Measured properties

ZrP2O7 (Pa-3, 40 atoms per cell, diffraction) was studied experimentally, and its cell volume equals 561 Å³.
Co2CrGa (Heusler, Fm-3m, Z = 4) was studied experimentally, and its cell volume equals 195.6 Å³.
As measured, Am2Hf2O7 (pyrochlore, Fd-3m, 88 atoms per cell) is found to have a cell volume of 1208 Å³.
As measured, Cu9Al4 (cubic, P-43m, Z = 4, X-ray diffraction) is found to have a cell volume of 659 Å³.
As measured, C13H5FN2Se (P-1, 44 atoms per cell, 295 K, diffraction) is found to have a cell volume of 522.6 Å³.
NH4TcO4 (scheelite, I41/a, Z = 4, X-ray diffraction) was studied experimentally, and its cell volume equals 446.2 Å³.
As measured, CaPdF6 (R-3, hexagonal axes, 24 atoms per cell, diffraction) is found to have a cell volume of 340.3 Å³.
As measured, ScMn6Ge6 (P6/mmm, 13 atoms per cell, diffraction) is found to have a cell volume of 186.3 Å³.